DFT results

crystal	symmetry	theory	Reuss bulk modulus at 300 K by a learned potential [GPa]	experiment
scheelite-type WBaO4	I41/a	a learned potential, Reuss's bound at 300 K, on a structure that the potential relaxed and DFT didn't	63.4	bulk modulus = 52 GPa (scheelite, 300 K, powder x-ray diffraction under pressure)
Mg4Nb2O9	P-3c1	a learned potential, Reuss's bound at 300 K, on a structure that the potential relaxed and DFT didn't	155.5	-